DFT results

Compound	Symmetry	Case	Method	Remark	Result	experiment
MnLi<sub>2</sub>I<sub>4</sub>	I-42m	-	r2SCAN+rVV10	-	density 3.91 g cm⁻³; formation energy ΔE<sub>cp</sub> relative to the most competing phases 29 meV atom⁻¹; cohesive energy (E<sub>coh</sub>) 2.89 eV/atom	-
delafossite AlCuO<sub>2</sub>	R-3m	-	SevenNet-l3i5 (machine-learned potential)	-	C44 33.54 GPa; polycrystalline Poisson's ratio ν (Hill average) 0.315; longitudinal sound speed in the polycrystalline material 7.340 km s⁻¹; transverse acoustic velocity v<sub>T</sub> in polycrystalline form 3.812 km s⁻¹; θ<sub>D</sub> from the mean sound velocity 585.2 K	-
RbNaAl2Te4	I422	-	r2SCAN+rVV10	without LO-TO splitting	top zone-centre optical mode 344 cm-1	-
Au<sub>2</sub>CoZr<sub>2</sub>	I4/mmm	-	LDA	-	density 12.45 g cm⁻³; electronic DOS g(E<sub>F</sub>) 0.58 per eV per atom	-
fluorite-type CoSi<sub>2</sub>	-	-	GFN1-xTB (tight binding)	-	lowest ω<sub>opt</sub>(Γ) (< 0 if imaginary) 308.2 cm-1	-
Al<sub>2</sub>Cu	P4/mmm	lattice parameters set to IrAl<sub>2</sub> values	r2SCAN	-	D(E) averaged from about 0.2 eV below to about 0.2 eV above E<sub>F</sub> 0.310 states/eV per atom; average Fermi velocity 10.33 10⁵ m/s; direction-averaged ω<sub>p</sub> 7.814 eV; intraband plasma frequency ω<sub>p</sub> (E ∥ ab) 7.574 eV; c-axis Drude plasma frequency 8.272 eV; direction-averaged resistivity scaling figure of merit (ρ<sub>0λ</sub>) 9.514 10⁻¹⁶ Ω m²	-
Zn<sub>2</sub>CdSe<sub>2</sub>Te	P3m1	-	PBE	-	bulk modulus B 48 GPa	-
TaZrSi<sub>2</sub>	Pmc2<sub>1</sub>	-	PET-OMat-S (machine-learned potential)	-	bulk modulus B 165 GPa	-
cubic Mg<sub>2</sub>Ge	-	-	PBEsol	-	formation energy from the elements -0.28 eV/atom	formation enthalpy -115 kJ/mol, or -0.3973 eV/atom (298 K, derived from thermodynamic data)
B<sub>4</sub>PAsSb<sub>2</sub>	I-42m	-	PET-OMat-S+D3(BJ) (machine-learned potential)	-	cell volume per atom 15.0 A^3/atom	-
BiLaBa<sub>2</sub>O<sub>6</sub>	R-3	-	r2SCAN+rVV10	-	density 7.07 g cm⁻³; formation energy ΔE<sub>cp</sub> relative to the most competing phases -66 meV atom⁻¹; cohesive energy (E<sub>coh</sub>) 5.50 eV/atom	-
VPS	Pmn21	-	r2SCAN	-	magnetic moment 0.00 Bohr magnetons per atom	-
zinc-blende CdTe	-	-	PET-OMat-S (machine-learned potential)	-	direction-averaged lattice contribution to the thermal conductivity at 300 K 5.824 W m-1 K-1; orientation-averaged phonon thermal conductivity at 300 K for isotopically pure material 5.929 W m-1 K-1	thermal conductivity 7.5 W/(m K) (300 K)
CdCsBr<sub>3</sub>	Cmcm	-	HSEsol	-	formation energy from the elements -1.35 eV/atom	CdCsBr3 (P63/mmc): formation enthalpy -743 kJ/mol (powder, 298.1 K, solution calorimetry)
ZrGe<sub>2</sub>SiO<sub>8</sub>	C2	-3% (001) biaxial strain	PBEsol	-	calculated bandgap energy 4.39 eV	-
ZnBeSeTe	P3m1	+0.75% (0001) biaxial strain	PBEsol	-	lowest ω<sub>opt</sub>(Γ) (< 0 if imaginary) 59.49 cm-1; direction-averaged lattice contribution to the thermal conductivity at 300 K 19.93 W m-1 K-1; κ<sub>ph</sub>(300 K) perpendicular to the c axis 21.80 W m-1 K-1; lattice contribution to the c-axis thermal conductivity at 300 K 16.19 W m-1 K-1; orientation-averaged phonon thermal conductivity at 300 K for isotopically pure material 21.91 W m-1 K-1	-
Sr2YTaO6	P21/c	-	HSE06	-	calculated minimum direct band gap 5.53 eV	band gap 4.7 eV (powder, diffuse reflectance)
Cu<sub>2</sub>O	Pn-3m	-1.2% (001) biaxial strain	PBEsol	-	density 6.315 g cm⁻³; average nearest-neighbor distance 1.829 Å; minimum distance from Cu to its nearest neighbors 1.829 Å; distance from copper to the furthest atom in its first coordination sphere 1.829 Å	unstrained Cu2O (cuprite, Pn-3m): density 6.104 g/cm³ (X-ray density from cell volume, diffraction)
WK<sub>4</sub>O<sub>4</sub>Te	P3m1	-	r2SCAN+rVV10	-	formation energy ΔE<sub>cp</sub> relative to the most competing phases 55 meV atom⁻¹	-
SnAuLi<sub>2</sub>	F-43m	-	PBEsol	-	D(E) averaged from about 0.2 eV below to about 0.2 eV above E<sub>F</sub> 0.250 states/eV per atom; average Fermi velocity 10.62 10⁵ m/s; G<sub>H</sub> 28.60 GPa; aggregate Young's modulus Y (VRH) 74.97 GPa; C11 80.45 GPa; C12 58.67 GPa	-
KAu3S2	R-3m	-	HSEsol	-	formation energy from the elements -0.43 eV/atom	-
Sn<sub>2</sub>Ba	P-3m1	-	PBE	-	formation energy from the elements -0.60 eV/atom	-
In<sub>5</sub>Sr<sub>3</sub>	Cmcm	-	r2SCAN	-	cell volume per atom 31.4 A^3/atom	-
CoLi<sub>2</sub>SiO<sub>4</sub>	I-42m	-	harmonic phonons (r2SCAN+U, with PBE+U's Born charges)	-	softest zone-centre optic mode frequency (r²SCAN+U, negative when imaginary) 209 cm-1; highest zone-centre mode frequency from r²SCAN+U, neglecting LO–TO splitting 881 cm-1; lowest vibrational frequency among modes that double the unit cell (r2SCAN with Hubbard U, negative for an unstable mode) 111 cm-1; lowest phonon frequency ω<sub>min</sub> in r2SCAN+U (negative if imaginary, otherwise set to 0) 0 cm-1; highest r2SCAN+U phonon frequency 981 cm-1; average vibrational frequency from r2SCAN with a Hubbard U correction 459 cm-1	-
rutile WO<sub>2</sub>(100) slab	P4<sub>2</sub>/mnm	7.4-Å-thick slab	LDA	-	WF 6.32 eV	WO2 (P21/c): work function 4.95 eV
NiK<sub>2</sub>S<sub>2</sub>	Immm	-	r2SCANh	-	calculated bandgap energy 2.03 eV	-
CaYPdH5	I4mm	-	r2SCAN	-	formation energy from the elements -0.63 eV/atom	-
BiAgSeBr<sub>2</sub>	Cmcm	-	HSE06+D3	-	formation energy from the elements -0.53 eV/atom	-
LiKTe	P4/nmm	-	PBEsol	-	calculated bandgap energy 2.49 eV	-
LaYRu4Si4	Cmmm	-	PBEsol	-	density 7.364 g cm⁻³; average nearest-neighbor distance 2.530 Å; cell parameter a 5.896 Å; b-axis lattice constant 9.654 Å; c-axis length 5.898 Å; average distance from La to its 18 nearest neighbors 3.243 Å	-
GaAl<sub>4</sub>P<sub>3</sub>As<sub>2</sub>	Cm	-	PBEsol	-	cell parameter a 6.787 Å; b-axis lattice constant 3.932 Å; c-axis length 16.16 Å; density 3.269 g cm⁻³; average nearest-neighbor distance 2.387 Å; average distance from Al to its 4 nearest neighbors 2.403 Å	-
Ba<sub>3</sub>K<sub>2</sub>RbP<sub>3</sub>	Amm2	-	r2SCAN+rVV10	-	density 3.74 g cm⁻³; formation energy ΔE<sub>cp</sub> relative to the most competing phases 79 meV atom⁻¹; cohesive energy (E<sub>coh</sub>) 3.04 eV/atom	-